Q: What does DFT-r2SCAN give for the (100) V2TaRbO8 surface [Pnma, no. 62] (top layer O, then 2 O, from the bulk band edges)?
A: The E_vac − E_VBM is 8.05 eV.

Task: estimate the DFT-HSE06 result for Ba7Sn(BO3)6 [R-3].
Answer: theoretical band-gap energy 5.43 eV

Q: What does r2SCAN+rVV10 give for (NH4)2C8O4F4 [C2/m]?
A: The E_hull is 203 meV per atom, the cohesive energy (E_coh) is 4.81 eV per atom and the density ρ is 1.98 g/cc.

Q: What does DFT-HSE06 give for Sc4Mg3S8 [C2/m, no. 12]?
A: The theoretical band-gap energy is 0.00 eV.

Task: estimate the a hybrid's calculation of manganese's light (HSE06 ΔSCF on r2SCAN+U's structure, scaled to measurement) result for ScBeZnMgLiSe5 [Pm, no. 6] (ion: Mn2+).
Answer: emission energy Eem of Mn²⁺ 1.74 eV

Task: estimate the PBEsol+DMFT result for epsilon-Co3N ((11-20) biaxial strain, ε = -1%).
Answer: maximum long-time d-shell magnetic moment in the paramagnetic phase 0.501 μB, maximum short-time (τ = 0) d-shell moment 1.548 μB and m*/m_band 2.020

Q: What does r2SCAN+rVV10 give for Ca4NTe2 [I4/mmm, no. 139]?
A: The closest Ca–N contact distance is 2.39 Å and the closest Ca–Te contact distance is 3.18 Å.

Q: What does r2SCAN+SOC give for C14H16N2S4 [C2/c]?
A: The energy separation of the spin-split valence bands is 0.00 meV, the k-linear spin-splitting coefficient of the valence band is 0.00 eV Å, the spin-orbit-induced spin splitting in the conduction band is 0.00 meV and the spin-splitting strength α in the conduction band is 0.00 eV Å.

Q: What does DFT-r2SCAN give for Ga6Ag2Sr [Immm, no. 71]?
A: The unscreened free-carrier plasma energy ħω_p is 4.71 eV, the minimum unscreened plasma energy over polarizations is 4.37 eV, the position of the lowest plasmon resonance is 12.68 eV, the plasmonic quality factor −ε1/ε2 at 633 nm is 0.06, the solar absorptance of an opaque sample is 39 % and the daylight transmittance of a 10 nm film is 15 %.

Task: estimate the r2SCAN+U result for PuCo2CsCl8 [R32, no. 155].
Answer: magnetization M 0.08 μ_B/atom

Q: What does r2SCAN+rVV10 give for RaK3Br4 [P6_3/mmc, no. 194]?
A: The average volume per atom is 36.7 Å³ per atom.

Q: What does DFT-r2SCAN give for BiAlTi6 [Amm2, no. 38]?
A: The Bi 6p electron count per atom (filled states) is 3.8 and the EF-referenced center of mass of the occupied Bi 6p partial DOS is -3.97 eV.

Q: What does r2SCAN+rVV10 give for BiCa4NTe [Cmcm, no. 63]?
A: The avg. Bader vol. (Ca) is 14.5 Å³, the avg. Bader vol. (Bi) is 55.4 Å³, the avg. Bader vol. (N) is 19.2 Å³ and the avg. Bader vol. (Te) is 50.7 Å³.

Q: What does DFT-r2SCAN give for Cu2EuGe2 [I4/mmm, no. 139]?
A: The pressure shift rate of the highest-frequency vibrational mode is 5.5 cm-1/GPa, the Gruneisen parameter of the highest phonon mode is 2.21, the minimum mode Grüneisen parameter γ_min (ω ≥ 50 cm-1) is 1.71 and the B is 89 GPa.

Q: What does DFT-r2SCAN give for In2YKI6 [R3, no. 146]?
A: The mh* (harmonic average over directions) is 0.986 mₑ and the max. Γ phonon freq. (computed cell) is 152.6 cm-1.

Q: What does r2SCAN+U give for CrPb2SrF8 [P-1, no. 2]?
A: The average volume per atom is 16.2 Å³ per atom.

Q: What does r2SCAN+U give for inverse spinel Co2CuO4 [Imma, no. 74] (at T = 600 K)?
A: The median phonon MFP for thermal transport is 65 nm, the median vg (heat carriers) is 3.8 km/s and the κ-weighted median phonon relaxation time is 16 ps.

Q: What does r2SCAN+U give for Fe2CuBa2F14 [C2/c, no. 15]?
A: The site-projected magnetic moment of Cu is -1.16 μB and the site-projected magnetic moment of Fe is 3.64 μB.

Q: What does PET-OMAD-S (machine-learned potential) give for NbZrC [R3m, no. 160]?
A: The average volume per atom is 15.3 Å³ per atom.

Q: What does DFT-r2SCAN give for CaB5O7F3 [Cmc2_1, no. 36] (at T = 300 K)?
A: The median vg (heat carriers) is 2.6 km/s.

Task: estimate the r2SCAN+rVV10 with HSE06 band edges result for a Hg antisite on the In site (Hg_{In}) in In4HgAs4Se [R3m, no. 160] (Wyckoff 3a (0, 0, 0.6), at the chemical potential limit that most favors the defect).
Answer: formation energy at the VBM for charge state +1 1.73 eV, formation energy at the VBM for charge state 0 0.97 eV and formation energy at the VBM for charge state -1 1.00 eV

Task: estimate the DFT-r2SCAN result for GaCuPdSc [F-43m, no. 216].
Answer: imaginary part of the dielectric constant due to interband transitions at 0.5 eV 74, imaginary part of the dielectric constant due to interband transitions at 0.75 eV 33, imaginary part of the dielectric constant due to interband transitions at 1 eV 14, imaginary part of the dielectric constant due to interband transitions at 1.25 eV 30, imaginary part of the dielectric constant due to interband transitions at 1.5 eV 26 and imaginary part of the dielectric constant due to interband transitions at 2 eV 9.6

Task: estimate the DFT-r2SCAN result for Li2ThGeSe4 [P2/m].
Answer: hole mass 11° off the c-axis 0.19 mₑ, mh at 11° to the (100) plane normal 0.71 mₑ and effective hole mass parallel to b 0.91 mₑ

Task: estimate the DFT-r2SCAN result for EuLiPS4 [I4_1/acd, no. 142] (at T = 300 K).
Answer: median phonon MFP for thermal transport 59 nm, median vg (heat carriers) 2.0 km/s and κ-weighted median phonon relaxation time 20 ps

Q: What does DFT-r2SCAN give for CrZnO4 [Cmcm, no. 63]?
A: The density-of-states mass of conduction electrons is 2.7 mₑ, the Nc at 300 K is 1.1e+20 cm⁻³, the CB1–CB2 separation is 0.18 eV, the hole mass is 1.6 mₑ, the hole DOS effective mass is 1.5 mₑ and the hole effective density of states (Nv) at 300 K is 4.6e+19 cm⁻³.

Task: estimate the DFT-r2SCAN result for BaAgS2O8 [C2/m, no. 12].
Answer: antiferromagnetic transition temperature 14 K, mean-field estimate of the ordering temperature 128 K, ΘCW -125 K, magnon bandwidth 67 meV and max. magnon speed 52 km/s

Q: What does r2SCAN+rVV10 shifted to the HSE06 gap give for MnCs2Se2 [Ibam, no. 72]?
A: The lowest photon energy with direct absorption coefficient α_dir ≥ 1 μm⁻¹ is 3.47 eV, the theoretical energy difference ΔE (absorption onset minus band gap) is 0.27 eV, the lowest photon energy with direct absorption coefficient α_dir ≥ 10 μm⁻¹ is 3.70 eV, the direct optical absorption coefficient α at λ = 589 nm is 0.00 per μm and the ideal solar conversion efficiency of a 0.5 micron thick PV cell without phonon-assisted absorption is 1.2 %.

Q: What does r2SCAN+rVV10 give for PtK2Cl4 [P4/mmm, no. 123]?
A: The ratio of bulk to shear moduli (K/G) is 1.70, the longitudinal wave velocity is 2.98 km/s, the transverse speed of sound is 1.71 km/s, the average elastic wave velocity vm is 1.90 km/s, the Debye characteristic temperature is 186 K and the κL,min is 0.39 W/m-K.

Task: estimate the r2SCAN+SOC result for Al2(SeO4)3 [R-3].
Answer: energy separation of the spin-split valence bands 0.00 meV, k-linear spin-splitting coefficient of the valence band 0.00 eV Å, spin-orbit-induced spin splitting in the conduction band 0.00 meV and spin-splitting strength α in the conduction band 0.00 eV Å

Task: estimate the DFT-r2SCAN result for Co8Zr3Mg [R3m, no. 160].
Answer: density ρ 7.78 g/cc, E_compound − E_competing phases 16 meV per atom, cohesive energy (E_coh) 4.88 eV per atom and N(EF) 0.99 per eV per atom

Task: estimate the DFT-r2SCAN result for GaMgSm [P-62m, no. 189].
Answer: ratio of absorption cross-section to particle volume for a small sphere suspended in water at wavelengths of 400 to 700 nm 16 μm²/μm³ and ratio of absorption cross-section to particle volume for a small sphere suspended in water at wavelengths of 700 to 1350 nm 3.6 μm²/μm³

Q: What does r2SCAN+rVV10 give for SmO2H2Br [P2_1/m, no. 11] (remark: 4f levels left out)?
A: The E_hull is 0.0 meV per atom and the density ρ is 5.70 g/cc.